The element Ta has an ionization potential of 728 kJ/mol. The ionization potential of W is 759 kJ/mol. Re has an ionization potential of 756 kJ/mol. Os's ionization potential is 814 kJ/mol. The ionization potential of the Ir atom is 865 kJ/mol. For Pt, the ionization potential is 864 kJ/mol. Au has an ionization potential of 890 kJ/mol. Tables give the ionization potential of Hg as 1007 kJ/mol. The element Tl has an ionization potential of 589 kJ/mol. The element Pb has an ionization potential of 716 kJ/mol.